DFT results

compound, symmetry, system, theory, result, experiment
Lu6NpO12, R-3, -, r2SCAN meta-GGA, local magnetic moment on Np 1.02 μB, -
MnNiGe, P63/mmc, spins 90° spiral, HSE06 hybrid DFT, maximum spin magnetic moment on a single atom 3.862 μB, -
C12H14Br2SiZr, C2/c, -, r2SCAN+rVV10, formation energy relative to the convex hull 107 meV atom⁻¹; cohesive energy 4.87 eV per atom; ρ 2.11 g/cc, -
orthorhombic dimolybdenum carbide, -, -, RPBE, unit cell dimension a 4.763 Å; lattice constant b 6.087 Å; unit cell dimension c 5.245 Å, "a = 4.737, b = 6.032, c = 5.202 Å (powder XRD, on the paper's own axes)"